{"formula": "La3Ni2Au", "sg": "P4/mmm", "case": "on the lattice of Y3Ni2Au", "xc": "HISS", "remark": "without LO-TO splitting", "highest Γ-point phonon frequency [1/cm]": 142}
{"formula": "Hg4Cd2STe5", "sg": "P3m1", "case": "under uniaxial strain of +1.5% in the [1-100] direction, other dimensions fixed", "xc": "PET-MAD-S 1.6 (machine-learned potential)", "remark": "without LO-TO splitting", "highest Γ-point phonon frequency [1/cm]": 251}
{"formula": "ZnAgAu2", "sg": "P4/mmm", "case": "under 8 GPa pressure", "xc": "r2SCAN", "remark": "without LO-TO splitting", "highest Γ-point phonon frequency [1/cm]": 193}
{"formula": "AlGa2As3", "sg": "P3m1", "case": "under 4 GPa pressure", "xc": "r2SCAN", "remark": "without LO-TO splitting", "highest Γ-point phonon frequency [1/cm]": 391}
{"formula": "RhNbGe", "sg": "F-43m", "xc": "r2SCAN", "remark": "without LO-TO splitting", "highest Γ-point phonon frequency [1/cm]": 243}
{"formula": "PtFeSr4O8", "sg": "Cmmm", "xc": "r2SCAN+U", "remark": "without LO-TO splitting", "highest Γ-point phonon frequency [1/cm]": 637}
{"formula": "SnSi8C", "sg": "R3m", "xc": "PBEsol", "remark": "without LO-TO splitting", "highest Γ-point phonon frequency [1/cm]": 718}
{"formula": "AuRhO2", "sg": "P63/mmc", "xc": "PBEsol", "remark": "without LO-TO splitting", "highest Γ-point phonon frequency [1/cm]": 634}
{"formula": "γ-MgH2", "sg": "Pbcn", "xc": "r2SCAN", "remark": "without LO-TO splitting", "highest Γ-point phonon frequency [1/cm]": 1494}
{"formula": "NbTi3N4", "sg": "Pm-3m", "xc": "r2SCAN", "remark": "without LO-TO splitting", "highest Γ-point phonon frequency [1/cm]": 571}
{"formula": "PdTe2", "sg": "P-3m1", "case": "-0.75% uniaxial strain along [0001]", "xc": "r2SCAN", "remark": "without LO-TO splitting", "highest Γ-point phonon frequency [1/cm]": 179}
{"formula": "V2Te", "sg": "P4/nmm", "xc": "rVV10", "remark": "without LO-TO splitting", "highest Γ-point phonon frequency [1/cm]": 298}
{"formula": "monoclinic BiBaO3", "sg": "C2/m", "xc": "SevenNet-0 (machine-learned potential)", "remark": "without LO-TO splitting", "highest Γ-point phonon frequency [1/cm]": 432, "experimental value": "highest zone-centre phonon 570 cm⁻¹ (monoclinic distorted perovskite, Raman scattering)"}
{"formula": "CuSiO3", "sg": "Pmma", "case": "+3% strain applied along the [010] axis", "xc": "HSE06+D3(BJ)", "remark": "not the ground state; without LO-TO splitting", "highest Γ-point phonon frequency [1/cm]": 1119}
{"formula": "AlIn4N5", "sg": "R3m", "case": "-3% strain applied along the [1-100] axis", "xc": "r2SCAN", "remark": "without LO-TO splitting", "highest Γ-point phonon frequency [1/cm]": 768}
{"formula": "Al3Hf5N", "sg": "P63/mcm", "xc": "r2SCAN", "remark": "has imaginary modes; without LO-TO splitting", "highest Γ-point phonon frequency [1/cm]": 579}
{"formula": "BaBiSe2O6Cl", "sg": "Cmc21", "xc": "r2SCAN", "remark": "without LO-TO splitting", "highest Γ-point phonon frequency [1/cm]": 822}
{"formula": "Zn3BaSi", "sg": "I4mm", "xc": "PET-MAD-S 1.6 (machine-learned potential)", "remark": "without LO-TO splitting", "highest Γ-point phonon frequency [1/cm]": 235}
{"formula": "Hf2YN3", "sg": "P-3m1", "case": "+2% strain applied along the [0001] axis", "xc": "SevenNet-0 (machine-learned potential)", "remark": "without LO-TO splitting", "highest Γ-point phonon frequency [1/cm]": 413}
{"formula": "Ca2OSe", "sg": "P4/nmm", "xc": "r2SCAN", "remark": "has imaginary modes; without LO-TO splitting", "highest Γ-point phonon frequency [1/cm]": 453}
{"formula": "Cu2Sm2Ba4O9", "sg": "P-4n2", "xc": "r2SCAN", "remark": "has imaginary modes; without LO-TO splitting", "highest Γ-point phonon frequency [1/cm]": 599}
{"formula": "C2H6Cl5TaS", "sg": "Cmc21", "xc": "rVV10", "remark": "without LO-TO splitting", "highest Γ-point phonon frequency [1/cm]": 3087}
{"formula": "PdZrGe", "sg": "P-62m", "xc": "PBEsol", "remark": "without LO-TO splitting", "highest Γ-point phonon frequency [1/cm]": 246}
{"formula": "HgAlPSe", "sg": "R3m", "xc": "r2SCAN", "remark": "without LO-TO splitting", "highest Γ-point phonon frequency [1/cm]": 408}
{"formula": "Ba2SiO4", "sg": "I4/mmm", "xc": "r2SCAN", "remark": "without LO-TO splitting", "highest Γ-point phonon frequency [1/cm]": 697, "experimental value": "Ba2SiO4 (Pnma): highest zone-centre phonon 910 cm⁻¹ (powder, Raman)"}
{"formula": "Ni4Ru3Hf2", "sg": "C2/m", "xc": "PET-OMat-S (machine-learned potential)", "remark": "without LO-TO splitting", "highest Γ-point phonon frequency [1/cm]": 365}
{"formula": "NiB2SiO6", "sg": "R-3", "xc": "CHGNet 0.3.0 (machine-learned potential)", "remark": "without LO-TO splitting", "highest Γ-point phonon frequency [1/cm]": 1117}
{"formula": "Ga4InSb5", "sg": "R3m", "case": "under 4.5 GPa pressure", "xc": "PET-OMAD-S (machine-learned potential)", "remark": "without LO-TO splitting", "highest Γ-point phonon frequency [1/cm]": 236}
{"formula": "PdSbAs", "sg": "Pmn21", "case": "+0.8% biaxial strain in the (001) plane", "xc": "PBEsol", "remark": "without LO-TO splitting", "highest Γ-point phonon frequency [1/cm]": 228}
{"formula": "Be22Re", "sg": "Fd-3m", "xc": "r2SCAN", "remark": "without LO-TO splitting", "highest Γ-point phonon frequency [1/cm]": 921}
{"formula": "TeSeO4", "sg": "C2", "xc": "HSE06", "remark": "without LO-TO splitting", "highest Γ-point phonon frequency [1/cm]": 838}
{"formula": "Nb4CO2N", "sg": "P4/mmm", "xc": "MACE-MPA-0 (machine-learned potential)", "remark": "doubtful: it relaxed to a cell whose proportions differ from the given one's by over 8%; without LO-TO splitting", "highest Γ-point phonon frequency [1/cm]": 476}